Computed values

Ag1 Y1 Zr1 (space group Cmcm, No. 63) by r²SCAN -> hull distance 85 meV per atom, cohesive energy 4.36 eV atom⁻¹, electronic density of states at the Fermi level N(E_F) 0.77 per eV per atom, bare Sommerfeld coefficient 5.43 mJ/(mol K²), ρ_calc 6.71 g/cm^3
Ac4 F2 O2 S3 (space group P-3m1, No. 164) by r²SCAN -> S_vib(50 K) 37 J/(mol K), S_vib(100 K) 114 J/(mol K), S_vib(200 K) 246 J/(mol K), S_vib(298 K) 342 J/(mol K), S_vib(600 K) 525 J/(mol K), S_vib(1000 K) 662 J/(mol K)
olivine Tm2ZnS4 by r²SCAN -> Cv (T = 50 K) 47.6 J/(mol K), Cv (T = 100 K) 99.4 J/(mol K), Cv (T = 200 K) 146.3 J/(mol K), Cv (T = 298 K) 160.3 J/(mol K), Cv (T = 600 K) 170.8 J/(mol K), Cv (T = 1000 K) 173.6 J/(mol K)
Fe1 In1 Y4 (space group C2/c, No. 15) by r²SCAN -> hull distance 95 meV per atom, cohesive energy 4.09 eV atom⁻¹, electronic density of states at the Fermi level N(E_F) 0.74 per eV per atom, bare Sommerfeld coefficient 10.44 mJ/(mol K²), ρ_calc 5.24 g/cm^3
Co5 Ga4 Mg1 (space group P4/mmm, No. 123) by r²SCAN -> hull distance 60 meV per atom, cohesive energy 3.78 eV atom⁻¹, electronic density of states at the Fermi level N(E_F) 0.28 per eV per atom, bare Sommerfeld coefficient 6.5 mJ/(mol K²), ρ_calc 8.18 g/cm^3
Fe2 Pt2 Rh7 (space group P-1, No. 2) by r²SCAN -> hull distance 51 meV per atom, cohesive energy 5.45 eV atom⁻¹, electronic density of states at the Fermi level N(E_F) 1.07 per eV per atom, bare Sommerfeld coefficient 27.8 mJ/(mol K²), ρ_calc 13.33 g/cm^3, formation energy with SOC -0.101 eV atom⁻¹
lead hafnate (PbHfO3) (space group Pbam, No. 55) by r²SCAN -> S_vib(50 K) 20.5 J/(mol K), S_vib(100 K) 51.0 J/(mol K), S_vib(200 K) 103.0 J/(mol K), S_vib(298 K) 142.0 J/(mol K), S_vib(600 K) 220.5 J/(mol K), S_vib(1000 K) 282.5 J/(mol K)
Mg1 Mn3 P4 Ru3 (space group P-6m2, No. 187) by r²SCAN -> hull distance 21 meV per atom, cohesive energy 4.66 eV atom⁻¹, electronic density of states at the Fermi level N(E_F) 0.51 per eV per atom, bare Sommerfeld coefficient 13.2 mJ/(mol K²), ρ_calc 6.88 g/cm^3
SrLaRh4 (space group F-43m) by r²SCAN -> hull distance 0.0 meV per atom, cohesive energy 5.09 eV atom⁻¹, electronic density of states at the Fermi level N(E_F) 0.73 per eV per atom, bare Sommerfeld coefficient 10.32 mJ/(mol K²), ρ_calc 9.38 g/cm^3
Ba2Mg4AuGe3 (space group P-4m2) by r²SCAN -> hull distance 38 meV per atom, cohesive energy 3.15 eV atom⁻¹, electronic density of states at the Fermi level N(E_F) 0.23 per eV per atom, bare Sommerfeld coefficient 5.5 mJ/(mol K²), ρ_calc 5.24 g/cm^3, formation energy with SOC -0.554 eV atom⁻¹
Ga4 Sn1 Zn2 (space group C2/m, No. 12) by r²SCAN -> hull distance 129 meV per atom, cohesive energy 2.38 eV atom⁻¹, electronic density of states at the Fermi level N(E_F) 0.30 per eV per atom, bare Sommerfeld coefficient 4.97 mJ/(mol K²), ρ_calc 6.79 g/cm^3, formation energy with SOC 0.130 eV atom⁻¹
Pd7AuAs2 (space group I4/mmm) by r²SCAN -> hull distance 30 meV per atom, cohesive energy 4.07 eV atom⁻¹, electronic density of states at the Fermi level N(E_F) 0.51 per eV per atom, bare Sommerfeld coefficient 11.9 mJ/(mol K²), ρ_calc 11.17 g/cm^3, formation energy with SOC -0.286 eV atom⁻¹
Pd5 Pt1 Y2 (space group Pbam, No. 55) by r²SCAN -> hull distance 2 meV per atom, cohesive energy 5.22 eV atom⁻¹, electronic density of states at the Fermi level N(E_F) 0.47 per eV per atom, bare Sommerfeld coefficient 8.88 mJ/(mol K²), ρ_calc 10.93 g/cm^3, formation energy with SOC -0.902 eV atom⁻¹
Nb6 Sn1 V1 (space group Pm-3, No. 200) by r²SCAN -> hull distance 6 meV per atom, cohesive energy 5.94 eV atom⁻¹, electronic density of states at the Fermi level N(E_F) 0.67 per eV per atom, bare Sommerfeld coefficient 12.64 mJ/(mol K²), ρ_calc 8.41 g/cm^3, formation energy with SOC -0.124 eV atom⁻¹
Ti5RhSb2 (space group I4/mcm) by r²SCAN -> hull distance 46 meV per atom, cohesive energy 4.82 eV atom⁻¹, electronic density of states at the Fermi level N(E_F) 1.03 per eV per atom, bare Sommerfeld coefficient 19.44 mJ/(mol K²), ρ_calc 6.80 g/cm^3, formation energy with SOC -0.579 eV atom⁻¹
V4AuC2S (space group P-6m2), (11-20) surface, 4.5 Å film by PBEsol+DMFT -> γ_el 13.552 mJ/(mol K²)
Cu1 Pd3 Si2 Sr2 (space group P3m1, No. 156) by r²SCAN -> hull distance 61 meV per atom, cohesive energy 4.28 eV atom⁻¹, electronic density of states at the Fermi level N(E_F) 0.46 per eV per atom, bare Sommerfeld coefficient 8.56 mJ/(mol K²), ρ_calc 6.12 g/cm^3
Au1 Pt6 W1 (space group P4/mmm, No. 123) by r²SCAN -> hull distance 28 meV per atom, cohesive energy 5.86 eV atom⁻¹, electronic density of states at the Fermi level N(E_F) 0.63 per eV per atom, bare Sommerfeld coefficient 11.92 mJ/(mol K²), ρ_calc 20.72 g/cm^3, formation energy with SOC -0.157 eV atom⁻¹
In1 Ni2 (space group Fd-3m, No. 227) by PBEsol+DMFT -> γ_el 17.355 mJ/(mol K²)
Li2PtAu5 (space group I4/mmm) by r²SCAN -> hull distance 1 meV per atom, cohesive energy 3.63 eV atom⁻¹, electronic density of states at the Fermi level N(E_F) 0.22 per eV per atom, bare Sommerfeld coefficient 4.24 mJ/(mol K²), ρ_calc 15.58 g/cm^3, formation energy with SOC -0.387 eV atom⁻¹
lanthanum titanium trioxide (LaTiO3) (space group C2/m, No. 12) by PBEsol+DMFT -> γ_el 3.945 mJ/(mol K²)
α-(UO2)2(C2O4)(OH)2·2H2O by r2SCAN+rVV10 -> S_vib(50 K) 40 J/(mol K), S_vib(100 K) 112 J/(mol K), S_vib(200 K) 251 J/(mol K), S_vib(298 K) 363 J/(mol K), S_vib(600 K) 623 J/(mol K), S_vib(1000 K) 851 J/(mol K)
Ca4LaSe5 (space group I4/mmm) by r2SCAN+rVV10 -> hull distance 26 meV per atom, cohesive energy 4.96 eV atom⁻¹, electronic density of states at the Fermi level N(E_F) 0.17 per eV per atom, bare Sommerfeld coefficient 3.9 mJ/(mol K²), ρ_calc 4.37 g/cm^3
Ta (space group P-421m) by r²SCAN -> mean atomic volume V_at (T = 300 K) 18.53 Å3/atom, mass density at 300 K 16.22 g/cm^3, static-lattice bulk modulus 205 GPa, B(0 K) 204 GPa, B(300 K) 202 GPa, constant-pressure heat capacity at 300 K 24.8 J/(mol K) [measured: volume 18.44 Å³/atom (295 K, diffraction); Ta (Im-3m): heat capacity 25.3 J/(mol K) (293 K); Ta (bcc, Im-3m): bulk modulus 200 GPa; Ta (cubic, Im-3m): density 16.6 g/cm³]
Ba1 La2 S4 (space group Pnma, No. 62) by r2SCAN+rVV10 -> S_vib(50 K) 28.7 J/(mol K), S_vib(100 K) 86.8 J/(mol K), S_vib(200 K) 181.3 J/(mol K), S_vib(298 K) 245.0 J/(mol K), S_vib(600 K) 363.3 J/(mol K), S_vib(1000 K) 451.5 J/(mol K)
Nb2Se3 (space group P21/m) by PBEsol -> minimum optical phonon frequency ω_min at the Γ point (imaginary modes negative) 93.12 cm⁻¹, direction-averaged CLTE at 300 K 11.28 ppm/K, average Grüneisen parameter at 300 K 1.489, constant-pressure heat capacity (Cp) at 300 K 120.00 J/(mol K), entropy at 298.15 K 162.20 J/(mol K)
amorphous Al76Si12Zr12 oxide by r2SCAN+rVV10 (remark: a learned potential made the glass) -> vibrational entropy at 300 K 1.66 k_B per atom, ZPE 90.1 meV per atom
orthorhombic lanthanum scandate (LaScO3) (space group Pnma, No. 62) by r²SCAN -> S_vib(50 K) 7.0 J/(mol K), S_vib(100 K) 26.5 J/(mol K), S_vib(200 K) 70.0 J/(mol K), S_vib(298 K) 107.0 J/(mol K), S_vib(600 K) 185.0 J/(mol K), S_vib(1000 K) 246.0 J/(mol K)
calcium titanium oxide (CaTiO3) (space group R-3, No. 148) by r²SCAN -> direction-averaged CLTE at 300 K 6.636 ppm/K, average Grüneisen parameter at 300 K 1.140, constant-pressure heat capacity (Cp) at 300 K 95.65 J/(mol K), entropy at 298.15 K 87.00 J/(mol K) [measured: CaTiO3 (Pnma): heat capacity 97.65 J/(mol K) (298 K), standard entropy 93.65 J/(mol K) (298.15 K, evaluated compilation); CaTiO3 (orthorhombic perovskite, Pnma): linear thermal expansion coefficient 11 10⁻⁶/K (293 K, average over directions), Grüneisen parameter 1.7 (293 K)]
YPd5Sn (space group P4/mmm) by r²SCAN -> hull distance 17 meV per atom, cohesive energy 4.70 eV atom⁻¹, electronic density of states at the Fermi level N(E_F) 0.18 per eV per atom, bare Sommerfeld coefficient 2.94 mJ/(mol K²), ρ_calc 9.76 g/cm^3, formation energy with SOC -0.708 eV atom⁻¹
Co3 Ni1 Ru1 (space group Imm2, No. 44) by PBEsol+DMFT -> γ_el 50.15 mJ/(mol K²)
Cr1 Ru1 Ta1 V1 (space group P4mm, No. 99) by PBEsol+DMFT -> γ_el 4.552 mJ/(mol K²)